Computed values

formula; space group; case; observed; theory; remark; result
Pb5(PO4)3Cl; P63/m; -; a = 9.976, c = 7.351 Å (pyromorphite); PBE+D3; -; "lattice constant a 10.054 Å; c lattice constant 7.322 Å"
La2RhCo3As4; C222; substitutional Si impurity at the As site (site 1 of 3), on 1 of 12 sublattice sites; -; DFT (r2SCAN); -; "lattice constant a 5.970 Å; b-axis length 5.989 Å; c lattice constant 9.537 Å; average nearest-neighbor distance at the 4-coordinate dopant site 2.341 Å; relative change in mean atomic volume -0.568 %"
rock-salt ThS; -; -; a = 5.682 Å (face-centred cubic); OFR2; -; lattice constant a 5.676 Å
AlB2P3; P3m1; at 12 gigapascals; -; DFT (r2SCAN); -; "lattice constant a 3.307 Å; c lattice constant 8.430 Å; mass density 2.944 g cm⁻³; mean NN distance 1.984 Å; shortest P nearest-neighbour distance 1.928 Å; longest P–neighbour distance in the first coordination sphere 2.002 Å"
CsBi3Se5; Pnma; -; a = 22.74, b = 4.171, c = 12.472 Å (293 K, diffraction, on the paper's own axes); revPBE; -; "lattice constant a 23.789 Å; b-axis length 4.273 Å; c lattice constant 12.707 Å"
Ba2ScBiTi2O9; Cmmm; -; -; hybrid DFT (HSE06); -; "lattice constant a 5.697 Å; b-axis length 16.83 Å; c lattice constant 3.998 Å; mass density 6.657 g cm⁻³; mean NN distance 2.121 Å"
Yb3Pd4; R-3; substitutional Ta impurity at the Yb site, on 1 of 12 sublattice sites; -; DFT (r2SCAN); -; "lattice constant a 12.96 Å; c lattice constant 5.691 Å; average nearest-neighbor distance at the 10-coordinate dopant site 2.821 Å; relative change in mean atomic volume -1.158 %"
Hf2Zr3N4; P-3m1; at 6 GPa; -; DFT (r2SCAN); -; "lattice constant a 3.194 Å; c lattice constant 13.10 Å; mass density 9.851 g cm⁻³; mean NN distance 2.250 Å; shortest Hf nearest-neighbour distance 2.214 Å; longest Hf–neighbour distance in the first coordination sphere 2.235 Å"
cubic SrSnO3; Pm-3m; -; SrSnO3 (perovskite, Pnma): density 6.434 g/cm³ (from unit-cell volume); DFT (r2SCAN); -; "lattice constant a 4.067 Å; mass density 6.278 g cm⁻³; mean NN distance 2.202 Å"
UPt; Cmcm; -; a = 3.703, b = 10.792, c = 4.391 Å (diffraction, on the paper's own axes); DFT-PBEsol; doubtful: this method may have relaxed the cell to another structure than the given one; "lattice constant a 4.429 Å; b-axis length 9.185 Å; c lattice constant 3.973 Å; mass density 17.80 g cm⁻³; mean NN distance 2.619 Å; closest atom–atom distance 2.619 Å"
C-type Gd2O3; -; -; a = 10.812 Å (C-rare earth (bixbyite), not the stable form); revPBE+D3; -; lattice constant a 10.782 Å
Zr6Al2GaC3; C2/m; ε_biax = -1% in the (001) plane; -; DFT (r2SCAN); -; "lattice constant a 5.695 Å; b-axis length 9.862 Å; c lattice constant 7.477 Å; mass density 5.780 g cm⁻³; mean NN distance 2.467 Å; shortest Zr nearest-neighbour distance 2.285 Å"
Na4MgSi2Se6; C2; -; -; DFT (r2SCAN); -; "lattice constant a 7.659 Å; b-axis length 11.86 Å; c lattice constant 7.050 Å"
Ce2CuRuSi2; P-4m2; -; -; DFT-PBEsol; -; "lattice constant a 4.056 Å; c lattice constant 6.736 Å; mass density 7.505 g cm⁻³; mean NN distance 2.630 Å; shortest Si nearest-neighbour distance 2.436 Å; longest Si–neighbour distance in the first coordination sphere 2.436 Å"
Cs2LiAlCl6; Fm-3m; ε_biax = +2.25% in the (111) plane; -; hybrid DFT (HSE06); -; "lattice constant a 10.27 Å; mass density 3.140 g cm⁻³; mean NN distance 2.647 Å; shortest Al nearest-neighbour distance 2.360 Å; longest Al–neighbour distance in the first coordination sphere 2.360 Å; perpendicular strain ε⊥ along the (111) normal -0.961 %"
ZrCu2Ni2Ga; Imm2; ε_biax = +0.5% in the (001) plane; -; DFT (r2SCAN); -; "lattice constant a 4.775 Å; b-axis length 4.929 Å; c lattice constant 6.751 Å; mass density 8.473 g cm⁻³; mean NN distance 2.518 Å; shortest Ga nearest-neighbour distance 2.769 Å"